First-principles data

With BLYP, we obtain for iron orthosilicate olivine a spin magnetic moment of Fe of 3.34 Bohr magnetons. When Fe2SiO4 (Pnma) is measured, the ordered moment is 4.41 μB (single crystal, for Fe, single-crystal neutron diffraction). With DFT (r2SCAN), we obtain for Nb5Si4 (P63/mcm, #193) a formation energy of -0.62 eV atom⁻¹. Calculations on B2 RhAl (Pm-3m) with r2SCAN+D3 yield a formation energy of -1.19 eV atom⁻¹. In the lab, it shows a formation enthalpy of -212.7 kJ/mol, or -1.102 eV/atom (powder, direct synthesis calorimetry). Calculations on AsNNb3 (Pm-3m, #221) with MACE-MPA-0 (machine-learned potential) yield a formation energy of -0.49 eV atom⁻¹.